Simulation summary

| Formula | Symmetry | System | Theory | Remark | Result | lab value |
|---|---|---|---|---|---|---|
| HfIr on amorphous Al2O3 | - | - | r2SCAN with HSE06 band edges | a learned potential made the glass; doubtful | Schottky barrier to the valence band 4.28 eV | - |
| Ta2AlC | P63/mmc | at 15 GPa | r²SCAN | - | density of states within about 0.2 eV of the Fermi energy 0.281 states/eV per atom | - |
| Pd5CdSe | P4/mmm, no. 123 | - | r²SCAN | - | ρλ along the worst axis 24.7 ×10⁻¹⁶ Ω m² | - |
| YAuSn | P63mc | - | r²SCAN | - | lowest optical phonon frequency at Γ (imaginary shown as negative) 63.08 cm⁻¹ | - |
| CrZnAl2 | I-4m2, no. 119 | - | r²SCAN | - | real part of the relative permittivity at 633 nm 6.3; Im(ε) at 633 nm 21 | - |
| Hf2Ru3Sb2(01-12) surface | R3m, no. 160 | terminated by half a plane of Ru over 2 Hf and, on the other side, terminated by half a plane of Ru over 2 Sb | r²SCAN | - | mean surface excess energy per unit area 2.04 J m-2; mean direction-averaged surface stress (tensile positive) 1.7 N/m | - |
| Na3OsN3 | Cmcm, no. 63 | - | r²SCAN | - | cohesion energy calculated with SO coupling 3.89 eV per atom | - |
| SrBeGeO4 | I-4, no. 82 | - | r²SCAN | - | hull distance 18 meV per atom; atomisation energy per atom 5.62 eV per atom; density 4.18 g/cc | - |
| Ti3NbAl8 | Cm, no. 8 | under uniaxial strain of +2% in the [010] direction | r²SCAN | - | mean atomic volume 15.9 A^3/atom | - |
| Sc3MgHf2 | P4/mmm, no. 123 | - | r²SCAN | - | C_abs/V of a small sphere in water (400–700 nm) 21 μm²/μm³; C_abs/V of a small sphere in water (700–1350 nm) 5.7 μm²/μm³ | - |
| cobalt triantimonide skutterudite | - | - | B3LYP | - | theoretical E_g^dir 0.79 eV | band gap = 0.03 eV (skutterudite, ultraviolet photoemission spectroscopy) |
| BaPt2BiSb | P21/m, no. 11 | - | r2SCAN+rVV10 | - | Ba 5d PDOS at E_F (states/eV/Ba atom) 0.41; Pt 5d PDOS at E_F (states/eV/Pt atom) 0.35; Bi 6s PDOS at E_F (states/eV/Bi atom) 0.051; Bi 6p PDOS at E_F (states/eV/Bi atom) 0.42; Sb 5s PDOS at E_F (states/eV/Sb atom) 0.047; Sb 5p PDOS at E_F (states/eV/Sb atom) 0.54 | - |